When Pnma PtSi(011) on top of P6$_{3}$/mmc Al$_{5}$C$_{3}$N(0001) is calculated with r2SCAN+rVV10 (remark: this method failed a lab check: work of separation), the ideal work of separation (W$_{sep}$) is 1.78 J/m2.

We ran r2SCAN+rVV10 on MoO$_{2}$F$_{2}$ (molybdenum dioxydifluoride) [Cmcm] (remark: without LO-TO splitting) and found that its maximum zone-center phonon frequency (no LO-TO splitting) is 904 cm-1.

When MnF4 [C2/c] is calculated with HSE06, the largest sphere-integrated Mn moment magnitude is 2.39 μB.

We ran r2SCAN on Sr2Al3Si [Pmm2] and found that its average interband contribution to Im(ε) in the 800–2500 nm range is 9.2.

We ran LDA on YScCu$_{2}$Ga$_{2}$ [P$\bar{3}$m1] (P = 3 GPa) and found that its D(E) averaged from about 0.2 eV below to about 0.2 eV above E$_{F}$ is 0.505 states/eV per atom.

When C$_{16}$H$_{13}$N$_{3}$S [P$\bar{1}$] is calculated with r2SCAN+rVV10, the pressure coefficient of the band gap dE_g/dP is -70.6 meV/GPa, the calculated ∂E$_{g}$/∂(ln V) is 0.82 eV, the calculated volume deformation potential of the minimum direct band gap is 0.99 eV and the K is 11.6 GPa.

When CsHgTe2 [Cccm] is calculated with r2SCAN+rVV10, the DOS(E$_{F}$) is 0.28 per eV per atom.

We ran r2SCAN on SiTe (silicon monotelluride) [Cmc2$_{1}$] (remark: signs depend on the cell's orientation) and found that its SHG tensor component d$_{33}$ is -555 pm/V, its SHG tensor component d$_{32}$ is -93.5 pm/V and its SHG tensor component d$_{31}$ is -50.8 pm/V.

When Mn3Pt [Pm-3m] is calculated with rMS-RPBEl (remark: not the ground state), the D(E) averaged from about 0.2 eV below to about 0.2 eV above E$_{F}$ is 1.013 states/eV per atom, the mean Fermi velocity ⟨v$_{F}$⟩ is 3.705 10⁵ m/s, the spin polarization P close to the Fermi level is 5.43 % and the largest single-site spin moment (m$_{max}$) is 1.088 μB. When it is measured, the ordered moment is 3 μB (for Mn, give or take 0.3, at 77 K, by neutron diffraction, on a powder).

We ran r2SCAN on TiVW [P4/nmm] and found that its V$_{zz}$(Ti) is -0.03 ×10²¹ V/m², its V$_{zz}$(V) is -0.49 ×10²¹ V/m², its asymmetry parameter of the electric field gradient at V is 0.00, its magnitude of C$_{Q}$(V) is 0.618 MHz, its highest V NQR frequency is 0.132 MHz and its V$_{zz}$(W) is 8.79 ×10²¹ V/m².

We ran r2SCAN+rVV10 on Rb$_{3}$Ca$_{2}$PaS$_{6}$ [C2/m] and found that its conduction-band density-of-states effective mass is 21 m_0, its electron effective density of states (Nc) at 300 K is 2.5e+21 cm⁻³, its gap to the next-higher conduction band is 0.17 eV, its effective mass of holes is 3.5 m_0, its DOS effective mass m*$_{DOS}$ (holes) is 6.4 m_0 and its N$_{v}$ at 300 K is 4e+20 cm⁻³.

We ran r2SCAN and r2SCAN+rVV10 on Ga$_{2}$TeSe$_{2}$ [Cc] and found that its refractive index with the optical electric field at polar angle 72° from the z-axis and azimuthal angle 0° from the x-axis is 2.685, its refractive index n$_{b}$ (E ∥ b) is 2.695 and its refractive index with the optical electric field at polar angle 18° from the z-axis and azimuthal angle 180° from the x-axis is 2.780.

We ran r2SCAN+rVV10 on P2$_{1}$3 FeSi(100) on top of I$\bar{4}$2m Zr$_{3}$GeO$_{8}$(101) and found that its ideal work of separation (W$_{sep}$) is 1.81 J/m2, its shortest nearest-neighbor distance across the interface is 1.77 Å and its interface dipole Δ is 0.778 eV.

When Sm3CuSiS7 [P63] (at 300 K) is calculated with r2SCAN, the lattice thermal conductivity κ$_{L}$ in the a direction is 2.2 W/(m·K), the lattice thermal conductivity κ$_{l}$ in the b direction is 2.2 W/(m·K) and the LTC along the c-axis is 3.0 W/(m·K).

When Si$_{As}$ in Li$_{4}$InAsO$_{6}$ [C2] (under the most favorable growth conditions for the defect) is calculated with r2SCAN with HSE06 band edges (remark: further charges may be stable), the formation energy at the VBM for charge state 0 is 1.20 eV and the formation energy at the VBM for charge state -1 is 2.82 eV.

We ran PBEsol on CuBiS$_{2}$ [I$\bar{4}$2d] and found that its average volume per atom is 23.6 Å³ per atom. When CuBiS2 (Pnma) is measured, the volume is 21.81 Å³/atom (diffraction).

We ran r2SCAN on Y$_{2}$NbRh$_{5}$Ga$_{2}$ [P4/mbm] and found that its real part of the dielectric constant at a wavelength of 633 nm is 1.8 and its dielectric loss factor ε″ at 633 nm wavelength is 19.

When SrMgCu2Ga2 [P-3m1] is calculated with r2SCAN, the Cu–Ga nearest-neighbor distance is 2.48 Å, the Mg–Cu nearest-neighbor distance is 2.76 Å and the Sr–Ga nearest-neighbor distance is 3.35 Å.

We ran r2SCAN on Ni$_{16}$GeP$_{5}$ [P$\bar{1}$] and found that its mean net atomic charge of Ni from Bader analysis is 0.11 e, its mean net atomic charge of Ge from Bader analysis is 0.08 e and its mean net atomic charge of P from Bader analysis is -0.36 e.

When Nb$_{6}$Mn$_{5}$Ru [Immm] is calculated with r2SCAN, the Im ε$_{inter}$ at ħω = 0.5 eV is 13, the Im ε$_{inter}$ at ħω = 0.75 eV is 15, the Im ε$_{inter}$ at ħω = 1 eV is 23, the Im ε$_{inter}$ at ħω = 1.25 eV is 26, the Im ε$_{inter}$ at ħω = 1.5 eV is 33 and the Im ε$_{inter}$ at ħω = 2 eV is 47.

When Cs2KGaF6 [Fm-3m] is calculated with r2SCAN shifted to the HSE06 gap, the lowest photon energy with direct absorption coefficient α$_{dir}$ ≥ 10 μm⁻¹ is 9.49 eV, the direct absorption coefficient at 589 nm is 0.00 per μm and the maximum theoretical PV efficiency for a 0.5-micrometer-thick absorber (direct absorption only) is 0.0 %.

We ran r2SCAN on Zr5CoZn4 [P4/mmm] and found that its saturation magnetisation μ_0M_s is 0.094 T and its spin polarisation P(E$_{F}$) is 25 %.

We ran r2SCAN on La$_{4}$Ni$_{2}$Ag$_{3}$ [P2/m] and found that its incompressibility is 55 GPa.

We ran r2SCAN on Mg$_{2}$Au$_{4}$GaSn [R$\bar{3}$m] and found that its Im ε$_{inter}$ at ħω = 3 eV is 6.9 and its Im ε$_{inter}$ at ħω = 5 eV is 3.3.